WNb₂S₂Se₄ in P3m1; r2SCAN+rVV10; lowest optical phonon at the zone centre (negative if imaginary) 21.88 cm⁻¹
ordered IrAsTe₀.₇₅Se₀.₂₅ in R3; B3PW91; calculated band gap 1.92 eV
C₁₃H₁₁BrF₃NO₄ in P1̄; r2SCAN+rVV10; calculated least direct gap 3.56 eV
C₁₂H₁₂O₂S in P1; HSE; calculated least direct gap 3.40 eV; calculated band gap with spin-orbit coupling 3.30 eV
InCrVF6 in P312; r2SCAN+U shifted to the HSE06 gap; refractive index at long wavelengths 1.66; electronic permittivity 2.76; refractive index at 589 nm 1.74; birefringence at long wavelengths 0.044; birefringence at 589 nm 0.093; onset of direct absorption at 1 per μm 2.48 eV
CeSi in Pnma; r2SCAN0; net magnetic moment 0.85 μB per atom [lab value: saturation moment per atom = 0.875 μB (orthorhombic FeB-type, single crystal)]
romarchite (SnO), -3% strain along [110], no Poisson relaxation; rVV10; lowest optical phonon at the zone centre (negative if imaginary) 108.3 cm⁻¹
ScIn₂N₃ in P3̄m1; PET-OMat-S+D3(BJ) (machine-learned potential); lowest optical phonon at the zone centre (negative if imaginary) 107.5 cm⁻¹; mean lattice thermal conductivity at 300 K 9.614 W/(m K); lattice thermal conductivity across the c axis at 300 K 9.839 W/(m K); lattice thermal conductivity along the c axis at 300 K 9.164 W/(m K); mean lattice thermal conductivity at 300 K with a single isotope of each element 9.621 W/(m K)
1T-PtS2 in P-3m1, Mn on Pt's site; r2SCAN+rVV10 with HSE06 band edges; transition level above valence band (0/-1) 0.90 eV; transition level below conduction band (0/-1) 0.32 eV
LaZnSn₂ in P4/nmm; r²SCAN; lowest optical phonon at the zone centre (negative if imaginary) 49.42 cm⁻¹
Al₂GeSe in I4̄2d, +2% biaxial strain parallel to (001); EV93; mean electronic relative permittivity 9.690; long-wavelength refractive index (mean over directions) 3.113
Ag₂AuSn₂ in P3m1, lattice parameters set to Pd₂AuSn₂ values; WC; density of states within about 0.2 eV of the Fermi level 0.344 states/eV per atom
Ta₂VFe₃ in R3̄m; r²SCAN; elastic constant (C11) 366 GPa; elastic constant (C12) 140 GPa; elastic constant (C13) 124 GPa; elastic constant (C33) 351 GPa; elastic constant (C44) 64.0 GPa; elastic constant (C14) 4.9 GPa
Mn₂Fe in I4/mmm; r²SCAN; largest atomic moment 3.31 μB; magnetisation 0.00 T; size of the spin polarisation at Fermi level 0.00 %
ScZr₂Ni₂ in P4/mbm, (100) face, 3.6-Å-thick slab; HSE12s; work function 3.39 eV
TlGaO₂ in Ima2; HSE; calculated band gap 3.26 eV